Computed values

HSE06 hybrid DFT predicts that TiSe3 (titanium triselenide) (P2_1/m, monoclinic) has a calculated min. direct gap of 0.71 eV, a calculated energy gap including spin-orbit interaction of 0.46 eV and a calculated min. direct gap (incl. SOC) of 0.67 eV.
HSE06 hybrid DFT gives Tl3La2TbS6 (C2/m) (remark: 4f levels left out) a calculated min. direct gap of 2.73 eV, a calculated energy gap including spin-orbit interaction of 2.32 eV and a calculated min. direct gap (incl. SOC) of 2.65 eV.
HSE06 hybrid DFT predicts that Sr2CuPdO4 (P4/mmm) has a calculated min. direct gap of 1.90 eV.
GW (G0W0 from r2SCAN) predicts that LuScO3 (lutetium scandium oxide) (Pnma, orthorhombic) has a calculated min. direct gap of 7.36 eV, a VBM quasiparticle weight Z of 0.78, a quasiparticle residue at the bottom of the conduction band of 0.80, a calculated energy gap including spin-orbit interaction of 7.14 eV and a calculated min. direct gap (incl. SOC) of 7.32 eV.
r2SCAN+rVV10 gives C9H10N4O2 (P-1, triclinic) a calculated min. direct gap of 2.29 eV.
HSE06 hybrid DFT gives KNa2TlCl6 (R3, rhombohedral) a calculated min. direct gap of 3.77 eV, a calculated energy gap including spin-orbit interaction of 3.73 eV and a calculated min. direct gap (incl. SOC) of 3.75 eV.
HSE06 hybrid DFT predicts that InSe2O5F (C222_1, orthorhombic) has a calculated min. direct gap of 4.98 eV and a calculated energy gap including spin-orbit interaction of 4.78 eV.
PBE0 gives Zr(TeO3)2 (Pa-3) a calculated min. direct gap of 5.66 eV, a volumetric mass density of 4.18 g/cm^3 and an energy relative to competing phases of 6 meV/atom.
HSE06 hybrid DFT gives AgCd2AlS4 (I-42m, tetragonal) a calculated min. direct gap of 2.50 eV and a calculated energy gap including spin-orbit interaction of 2.46 eV.
HSE06 hybrid DFT predicts that Al4Ge3O12 (C2/m, monoclinic) has a calculated min. direct gap of 4.89 eV, a calculated energy gap including spin-orbit interaction of 4.89 eV, a volumetric mass density of 4.70 g/cm^3 and an energy relative to competing phases of 22 meV/atom.
HSE06 with spin-orbit coupling predicts that spinel mercury thioindate (geometry optimized with r2SCAN) has a calculated min. direct gap of 1.65 eV. Measurements on it find a smallest direct gap of 1.75 eV (optical reflection).
r2SCAN+rVV10 predicts that C9H11Cl3N2O3 (P-1, triclinic) has a calculated min. direct gap of 3.83 eV.
r2SCAN meta-GGA predicts that Mg2Sn3O8 (C2/m, monoclinic) has a calculated min. direct gap of 3.34 eV and a calculated energy gap including spin-orbit interaction of 3.13 eV.
HSE06 hybrid DFT predicts that Rb2Pa2PuSe6 (C2/m) has a calculated min. direct gap of 0.51 eV.
HSE06 hybrid DFT gives Li2U3V2O15 (I41/amd) a calculated min. direct gap of 4.32 eV, a calculated energy gap including spin-orbit interaction of 3.93 eV and a calculated min. direct gap (incl. SOC) of 3.96 eV.
HSE06 hybrid DFT predicts that cotunnite-type strontium dihydride has a calculated min. direct gap of 4.92 eV.
HSE06 hybrid DFT gives Rh2WO6 (P42/mnm) a calculated min. direct gap of 1.34 eV.
HSE06 hybrid DFT gives NaTiCl2F2 (C2/c) a calculated min. direct gap of 3.51 eV.
HSE06 hybrid DFT predicts that LiZrPtIn (F-43m, cubic) has a calculated min. direct gap of 2.13 eV, a volumetric mass density of 9.91 g/cm^3 and an energy relative to competing phases of -101 meV/atom.
HSE06 hybrid DFT gives Ca2TaWN5 (Cmc2_1, orthorhombic) a calculated min. direct gap of 2.73 eV, a calculated energy gap including spin-orbit interaction of 2.57 eV and a calculated min. direct gap (incl. SOC) of 2.71 eV.
HSE06 hybrid DFT predicts that Lu2CBr2 (R-3m, rhombohedral) has a calculated min. direct gap of 1.82 eV and a calculated energy gap including spin-orbit interaction of 1.55 eV.
r2SCAN meta-GGA gives K6O(AsO4)Cl (F-43m, cubic) a calculated min. direct gap of 2.17 eV.
HSE06 hybrid DFT predicts that Tl2UBr4F2 (C2/m, monoclinic) has a calculated min. direct gap of 3.55 eV.
r2SCAN meta-GGA gives NaEr(PO4)F (C2/m, monoclinic) (remark: 4f levels left out) a calculated min. direct gap of 6.54 eV.
HSE06 hybrid DFT gives FePtPaO6 (P-31c, trigonal) a calculated min. direct gap of 2.83 eV and a calculated energy gap including spin-orbit interaction of 2.82 eV.
r2SCAN+U+rVV10 predicts that InTiVBr6 (C2) has a calculated min. direct gap of 1.15 eV.
B3LYP gives chalcopyrite cadmium silicon diphosphide a calculated min. direct gap of 2.67 eV. Experiment gives CdSiP2 (I-42d) a smallest direct gap of 2.75 eV (chalcopyrite, 300 K, A, B, C transitions unresolved, electroreflectance).
G0W0 from PBE gives RbSc(SeO3)2 (P63mc) (on the r2SCAN structure) a calculated min. direct gap of 7.16 eV. Measurements on it find an optical gap of 4.9 eV (298 K, UV-vis diffuse reflectance).
HSE06 hybrid DFT gives Rb3K3Se4S2 (P-62m, hexagonal) a calculated min. direct gap of 2.20 eV, a calculated energy gap including spin-orbit interaction of 1.75 eV and a calculated min. direct gap (incl. SOC) of 2.09 eV.
HSE06 hybrid DFT predicts that B2O3 (diboron trioxide) (Imm2, orthorhombic) has a calculated min. direct gap of 8.53 eV.
HSE06 hybrid DFT gives Na3ReF8 (I4/mmm, tetragonal) a calculated min. direct gap of 3.92 eV.
r2SCAN+U+rVV10 gives TlSrCrCl6 (P-31c, trigonal) a calculated min. direct gap of 2.25 eV and a calculated energy gap including spin-orbit interaction of 2.21 eV.